Computed values

compound, space group, case, theory, remark, result, expt.
Rb2BaSnO4, I-4, -, DFT (r2SCAN), -, "electrons per atom (filled shells, Sn 5p) 1.0; band centre from the valence band top (filled shells, Sn 5p) -2.13 eV; electrons per atom (filled shells, O 2p) 5.2; band centre from the valence band top (filled shells, O 2p) -0.92 eV", -
Ta9Ni2S6, "P-62m, No. 189", -, r2SCAN+rVV10, -, formation energy -0.8 eV per atom, -
HgAg5Ti, "P4mm, No. 99", no spin, DFT (r2SCAN), -, formation energy 0.0 eV per atom, -
Sc4Sb3, "I-43d, No. 220", -, DFT (r2SCAN), -, quadrupole coupling size (Sb) 62.5 MHz; highest NQR line (Sb) 18.7 MHz, -
Y5NiIr4, P4/mmm, -, DFT (r2SCAN), -, shear modulus 43.6 GPa; Young's modulus 117 GPa; Poisson ratio 0.34; density 10.7 g/cm³; hydrostatic bulk modulus 125 GPa; universal anisotropy index 0.26, -
InPd2Te, "P-6m2, No. 187", -, DFT (PBEsol), -, calculated band gap 0.0 eV, -
wolframite-type scandium tantalate, -, "O 1s photoelectron line, reference: IrO2, in space group 136", DFT (r2SCAN), -, binding energy from the valence band top 527.75 eV; binding energy shift -2.25 eV; initial state part of the shift -3.79 eV; screening part of the shift 1.54 eV, -
C12H16AgClN4O6, "P-42_1c, No. 114", -, r2SCAN+rVV10, -, energy above hull 514 meV/atom; cohesive energy 4.37 eV/atom; density 1.79 g/cm³, -
CdH2SBr2, "Cmc2_1, No. 36", -, r2SCAN+rVV10, -, hole mass (along a) 1.6 m_e; hole mass (along c) 3.2 m_e; hole mass (along b) 8.6 m_e, -
GeAsS, "Pnna, No. 52", "Ge monovacancy (V_Ge), site 4c at 0.25 0 0.24", r2SCAN+rVV10 with HSE06 band edges, further charges may be stable, zero phonon line (electron capture at charge 0) 1.81 eV; relaxation energy (electron capture at charge 0) 1.51 eV, -
PtSr2TeO6, "C2/m, No. 12", electron carriers, HSE06 with spin–orbit coupling, -, Seebeck coefficient at 600 K (doping 1e+18 per cm³) -677 μV/K; Seebeck coefficient at 600 K (doping 1e+19 per cm³) -480 μV/K; Seebeck coefficient at 600 K (doping 1e+20 per cm³) -297 μV/K; Seebeck coefficient at 600 K (doping 1e+21 per cm³) -151 μV/K, -
GeO2, -, "Pd migration by the interstitial mechanism, α-quartz, charge 0", hybrid DFT (HSE06), this method missed its lab check, migration barrier (along [0 0 1]) 0.37 eV, -
(110)-oriented Ru2Gd5 surface, "C2/c, No. 15", "outermost layer Gd, subsurface Ru", DFT (r2SCAN), -, moment within spheres of topmost atoms (Gd) 7.13 μB; moment within spheres of topmost atoms (Ru) 0.41 μB, -
CsK2HgF6, P21/c, -, DFT (r2SCAN), -, field gradient Vzz (Cs) -9.00 ×10²¹ V/m²; field gradient's asymmetry (Cs) 0.59; quadrupole coupling size (Cs) 0.746 MHz; highest NQR line (Cs) 0.154 MHz; field gradient Vzz (K) 2.27 ×10²¹ V/m²; field gradient's asymmetry (K) 0.71, -
copper(I) dicyanamide, "Cmcm, No. 63", "+2% biaxial strain in the (010) plane, other dimensions held", r2SCAN+D3(BJ), -, lowest optical phonon at the zone centre (negative if imaginary) 13.05 cm⁻¹, -
Y4CuZn, P4/mmm, -, DFT (r2SCAN), -, nearest neighbours (Y–Cu) 3.01 Å; nearest neighbours (Y–Zn) 3.08 Å, -
Ti3Ta2B6, Cmmm, -, DFT (r2SCAN), -, interband ε2 (3 eV) 17; interband ε2 (5 eV) 11, -
Ni4SrO8, "R-3m, No. 166", -, r2SCAN+U, -, volume 13 Å³ per atom, -
In2CuAgS4, "I-42m, No. 121", "S monovacancy (V_S), in the growth that favours it most", r2SCAN with HSE06 band edges, further charges may be stable, formation energy with Fermi level in mid gap 1.39 eV, -
Rb2HfO3, Cmcm, (311) surface, DFT (r2SCAN), perhaps lowered by a distortion, surface energy 0.5 J/m², -
PuIn2O6, "P4_2/mnm, No. 136", -, r2SCAN+U, -, field gradient Vzz (In) -4.18 ×10²¹ V/m²; field gradient's asymmetry (In) 0.59; quadrupole coupling size (In) 78.1 MHz; highest NQR line (In) 12.6 MHz, -
(112)-oriented ordered Ag2Te0.5Se2.5 surface, "I4/m, No. 87", -, r2SCAN+rVV10, -, surface energy 0.6 J/m², -
Bi2CaO4, "R-3m, No. 166", -, r2SCAN+rVV10, -, electron mass (in the ab plane) 0.93 m_e; electron mass (along c) 6.2 m_e, -
CdHgSeS, "R3m, No. 160", electron carriers, r2SCAN with spin–orbit coupling, "The undoped crystal's own electrons and holes change the coefficient by 10 μV/K or more up to 10¹⁸ per cm³ at 600 K and up to 10¹⁹ at 900 K, and the second set's often at heavier doping and lower temperature too. Those values hang on the gap, and on giving electrons and holes the same relaxation time. r2SCAN usually makes a gap too narrow. HSE06 gives these bands a gap of 0.58 eV", "highest power factor over relaxation time (with a coefficient of at least 100 microvolt per K, 600 K) 2.1 ×10¹⁰ W/(m K² s); highest power factor over relaxation time (with a coefficient of at least 100 microvolt per K, 900 K) 4.1 ×10¹⁰ W/(m K² s)", -
LiPr2C2N4F3, "C2/c, No. 15", -, DFT (r2SCAN), -, mean Bader basin volume (Li) 3.5 Å³; mean Bader basin volume (Pr) 16.3 Å³; mean Bader basin volume (C) 5.9 Å³; mean Bader basin volume (N) 15.6 Å³; mean Bader basin volume (F) 12.6 Å³, -
Tl2CmP2S7, C2/m, -, r2SCAN+rVV10, -, largest spin moment within a sphere 6.73 μB, -
Mn2BeMgTe4, "Cm, No. 8", +1.5% uniaxial strain along [010], r2SCAN50, -, net magnetic moment 0.0 μB per atom, -
Li2Ba3Te2F4, I4/mmm, -, DFT (r2SCAN), -, shear modulus 24 GPa; Young's modulus 61 GPa, -
Al13Ag2, "P-1, No. 2", -, DFT (r2SCAN), -, reflectance (450 nm) 86 %; reflectance (550 nm) 83 %; reflectance (633 nm) 83 %; reflectance (650 nm) 83 %, -
beta-lead dioxide, "P4_2/mnm, No. 136", -2.4% biaxial strain in the (100) plane, DFT (PBEsol), -, volume 14 Å³ per atom, unstrained PbO2 (P42/mnm): volume 13.88 Å³/atom (diffraction)
RbMgSbCl6, P312, on the lattice of RbMgSbBr6, hybrid DFT (HSE06), -, calculated band gap 4.1 eV, -
film of F-43m boron arsenide (110) on Pnma SrCaSn(100), -, -, r2SCAN+rVV10 with HSE06 band edges, -, valence offset (film less substrate) -0.714 eV; conduction offset (film less substrate) 0.421 eV, -